Simulation summary

Crystal & Symmetry & System & Method & Remark & Result & experiment \\
\hline
Pt$_4$Cu$_3$Si & #139 & - & r2SCAN meta-GGA & - & interband ε$_2$ at 0.5 eV 25; interband ε$_2$ at 0.75 eV 21; interband ε$_2$ at 1 eV 22; interband ε$_2$ at 1.25 eV 22; interband ε$_2$ at 1.5 eV 20; interband ε$_2$ at 2 eV 21 & - \\
PdSe$_2$ & #61 & -2% uniaxial strain along [100] & rev-vdW-DF2 & - & average volume per atom 20 Å^3/atom & unstrained PdSe2 (Pbca): volume 21.20 Å³/atom (diffraction) \\
Li$_2$ZrSe$_3$ & #12 & - & r2SCAN meta-GGA & - & zirconium electric field gradient (V$_{zz}$) -1.00 ×10²¹ V/m²; EFG asymmetry parameter η at the Zr site 0.06; absolute value of eQV_zz/h at the zirconium nucleus 4.24 MHz; maximum zirconium nuclear quadrupole resonance (NQR) frequency 1.27 MHz & - \\
a-Al$_2$Zn$_2$O$_5$/GaN & - & - & dielectric-dependent PBE0 & a learned potential made the glass & theoretical energy gap of the insulator 5.30 eV & - \\
γ-Si$_3$N$_4$ & #227 & Vac$_\text{Si}$ center, site 16d at 0.5 0.5 0.5, in the growth that favours it most & r2SCAN with HSE06 band edges & - & defect formation energy of the +3 charge state for E$_F$ at the valence band edge 6.26 eV & - \\
ZnIn$_2$Se$_4$ & #227 & - & HSE06 hybrid DFT & - & theoretical smallest direct gap 1.32 eV; theoretical fundamental gap including spin–orbit effects 1.13 eV & ZnIn2Se4 (alloy, I-42m): smallest direct gap 1.82 eV; ZnIn2Se4 (defect chalcopyrite, I-4): band gap 1.82 eV (298 K) \\
B2 RhY & #221 & - & optB88-vdW & doubtful & DOS near E$_F$ (about ±0.2 eV) 0.374 states/eV per atom; average electron speed at the Fermi level 3.544 10⁵ m/s & - \\
P63/mmc NiAs(10-11) on P63/mmc Ti2AlC(0001) & - & - & r2SCAN+rVV10 & - & W$_{sep}$ 4.48 J m⁻²; smallest cross-interface atomic separation 2.46 angstrom; contact potential difference Φ(NiAs) − Φ(Ti$_2$AlC) 0.23 eV & - \\